Calculated properties

K2NiF4-type Sr2MnO4, +1.2% isotropic strain within the (100) plane by SevenNet-l3i5 (machine-learned potential) (remark: not the ground state) -> softest optical mode frequency at q = 0 (negative if unstable) 107.6 cm^-1
Sr2CaWO6 (P21/c) by revPBE+D3 -> a-axis length 5.764 Å, lattice parameter b 5.890 Å, length of lattice vector c 10.039 Å, lattice parameter β 125.19 ° [experimental value: a = 5.77, b = 5.854 Å (powder X-ray diffraction, on the paper's own axes)]
TiW5 (Cmmm) by DFT (r2SCAN) -> atomic volume 15.8 Å³ per atom
ordered Sn0.75Ge0.25O2 (P-4m2), +2% isotropic strain within the (110) plane by PET-OMat-S+D3(BJ) (machine-learned potential) -> atomic volume 13.4 Å³ per atom
YCuF5 (C2/c) by r2SCAN+U -> atomic volume 14.4 Å³ per atom
Sn3Te2Se (P-3m1) by r2SCAN+rVV10 -> color coordinate L* 88, a* value 0.00, CIELAB yellow-blue coordinate b* 1, C* (CIELAB color) 1
Na3CuAs3 (C2/m) by DFT (r2SCAN) -> mean atoms-in-molecules (AIM) charge on Na 0.82 e, mean atoms-in-molecules (AIM) charge on Cu 0.07 e, mean atoms-in-molecules (AIM) charge on As -0.85 e
MnFe5CoGe (P2/m), +1% isotropic strain within the (100) plane by DFT (r2SCAN) (remark: doubtful: the average over energy may be far from the value at the Fermi level itself, and can even change the other way) -> density of states within about 0.4 eV of the Fermi energy 0.609 states/eV per atom
Fr2ZrBr6 (Fm-3m) by r2SCAN+rVV10 -> atomic volume 36.0 Å³ per atom
Ca4Ag5Zn2 (P2/m) by DFT (r2SCAN) -> optical absorption per unit volume of a small spherical particle in water between 400 and 700 nm 29 μm²/μm³, optical absorption per unit volume of a small spherical particle in water between 700 and 1350 nm 6.0 μm²/μm³
Hf2ZrP (Cmcm) by DFT (r2SCAN) -> closest Hf–P contact distance 2.66 Å, closest Zr–P contact distance 2.81 Å
Hf2ZrNi4Bi2Sb2 (I-42m) by DFT (r2SCAN) -> Pugh ratio (K/G) 1.74, longitudinal acoustic velocity 4.49 km s⁻¹, shear-wave speed cs 2.56 km s⁻¹, average sound velocity 2.85 km s⁻¹, ΘD 309 K, amorphous limit of the lattice thermal conductivity 0.71 W m-1 K-1
MgCdSSe (P3m1), As substituting for S (next to 3 Cd and 1 Mg), 1 in 8 by hybrid DFT (HSE06) (remark: doubtful: it includes the strain energy of another functional's geometry) -> substitutional energy 2.81 eV
Cs2NiGeBr6 (Fm-3m) by hybrid DFT (HSE06) -> max abs(m) in Ni atomic spheres 1.61 μ_B
CaY2Pd4Ga2 (C2/m) by DFT (r2SCAN) -> EFG tensor eigenvalue Vzz for Ca -2.84 ×10²¹ V/m², EFG asymmetry parameter η at the Ca site 0.48, magnitude of the Ca quadrupole coupling constant 2.80 MHz, highest-frequency Ca NQR line 0.587 MHz, EFG tensor eigenvalue Vzz for Y -4.96 ×10²¹ V/m², EFG asymmetry parameter η at the Y site 0.75
AgCu3In4Te8 (P1) by r2SCAN + SOC (remark: The undoped crystal's own electrons and holes change the coefficient by 10 μV/K or more up to 10¹⁸ per cm³ at 600 K and up to 10¹⁹ at 900 K, and the second set's often at heavier doping and lower temperature too. Those values, of which some even have their sign reversed, hang on the gap, and on giving electrons and holes the same relaxation time. r2SCAN usually makes a gap too narrow. HSE06 gives these bands a gap of 0.75 eV) -> Seebeck coefficient S of the undoped material in its most conductive direction at 300 K -402 μV/K, Seebeck coefficient S of the undoped material in its most conductive direction at 600 K -197 μV/K, Seebeck coefficient S of the undoped material in its most conductive direction at 900 K -148 μV/K, S (undoped, second-best conducting axis, 300 K) -402 μV/K, S (undoped, second-best conducting axis, 600 K) -197 μV/K, S (undoped, second-best conducting axis, 900 K) -146 μV/K
PbB4O7 (Pmn21) by DFT (r2SCAN) -> modulus of rigidity (G) 128 GPa, Young's modulus of elasticity 303 GPa, Poisson's coefficient ν 0.18, D_calc 5.85 g cm⁻³, bulk modulus 159 GPa, Ranganathan–Ostoja-Starzewski anisotropy index 0.05 [experimental value: density 5.85 g/cm³]
Rb2Al2P2O (C2/m) by DFT (r2SCAN) -> mean atoms-in-molecules (AIM) charge on Rb 0.78 e, mean atoms-in-molecules (AIM) charge on Al 2.29 e, mean atoms-in-molecules (AIM) charge on P -2.21 e, mean atoms-in-molecules (AIM) charge on O -1.73 e
CaHfZn (P4/nmm) by DFT (r2SCAN) -> electron occupation of the 5d subshell per hafnium atom 3.3, occupied Hf 5d band centre relative to EF -1.60 eV, electron occupation of the 3d subshell per zinc atom 9.9, occupied Zn 3d band centre relative to EF -7.23 eV
ZnFeP2O7 (P1) by hybrid DFT (HSE06) (remark: doubtful: it includes the strain energy of another functional's geometry) -> mixing enthalpy with respect to C2/m Fe2P2O7 and C2/m Zn2P2O7 -68.87 meV per atom
C20H20F6O4PS12 (P-1) by r2SCAN+rVV10 -> unscreened Drude plasma energy 0.72 eV, smallest eigenvalue of the unscreened plasma frequency tensor 0.02 eV, lowest plasmon energy 0.67 eV, spectral width of the transmission window above the plasmon 1.90 eV, total solar absorptance of an opaque surface 88 %, visible light transmittance of a 10 nm film 94 %
Ti2Ni (I4/mmm), +2.4% biaxial strain in the (001) plane by DFT-PBEsol -> softest optical mode frequency at q = 0 (negative if unstable) 170.0 cm^-1
Mg3TiPd12 (P4/mmm) by DFT (r2SCAN) -> atomic volume 15.1 Å³ per atom
stannite Cu2CdSiTe4 (I-42m), Zn dopant on a Cu site, 1 of 8 replaced by DFT (r2SCAN) -> a-axis length 6.224 Å, length of lattice vector c 11.79 Å, average of the 4 shortest interatomic distances from the doping site 2.665 Å, volumetric strain based on volume per atom 1.777 %